crystal & space group & case & experimental value & method & remark & result \\
\hline
Y3Rh2Sb3 (yttrium rhodium antimonide) & #166 & - & - & the RPA on formation and cohesion (on r²SCAN's orbitals) & - & ΔE_f^RPA -1.13 eV/atom; atomisation energy per atom within the random phase approximation (RPA) 5.17 eV/atom \\
Mg5PdAg2 intermetallic & #55 & - & - & r2SCAN & - & shear modulus of elasticity 20.2 GPa; Young's modulus of elasticity 54.8 GPa; Poisson's ratio 0.36; theoretical density 5.02 g cm⁻³; hydrostatic bulk modulus 64.7 GPa; universal elastic anisotropy (A_U) 8.2 \\
Ba2La2MgTi3O12 & #147 & - & - & r2SCAN & - & nearest-neighbour Ti–O distance 1.91 angstrom; nearest-neighbour Mg–O distance 2.06 angstrom; nearest-neighbour La–O distance 2.41 angstrom; nearest-neighbour Ba–O distance 2.72 angstrom \\
SrAgIBr5 & P1 & - & - & PBEsol & - & E_form -1.0 eV/atom \\
CoRh6Pt2 intermetallic & #12 & - & - & r2SCAN & - & E_form 0.0 eV/atom \\
TaB2 (tantalum boride) & #194 & - & TaB2 (P6/mmm): volume 8.81 Å³/atom (diffraction) & HSE06 & - & volume per atom 10 A^3/atom \\
SrLaAg2Si2 (strontium lanthanum silver silicide) & #164 & fixed SrLaAg2Ge2 cell & - & PBEsol & doubtful: it relaxed to a cell whose proportions differ from the given one's by over 8% & theoretical bandgap 0.0 eV \\
Ca2PbMgTe4 & P2/m & - & - & r²SCAN+rVV10 & - & ΔE(VB1–VB2) 0.18 eV \\
In3Te4 (indium telluride) & #215 & Bi_{In}, 1 of 12 replaced & - & r²SCAN+D3(BJ) & doubtful: it includes the strain energy of another functional's geometry & substitution energy E_sub 0.8 eV \\
Mg6NiPtPd4 intermetallic & #139 & - & - & PBEsol & - & wavenumber of the lowest-lying optical phonon at the Brillouin zone centre (negative if imaginary) 82.79 cm-1 \\
YScN2 (yttrium scandium nitride) & #123 & - & - & HSE06 + spin-orbit coupling & - & undoped Seebeck coefficient at 600 K -305 uV/K; undoped Seebeck coefficient at 900 K -208 uV/K \\
cubic perovskite RbUO3 & - & - & volume 16.15 Å³/atom (diffraction) & r²SCAN+U & - & volume per atom 16 A^3/atom \\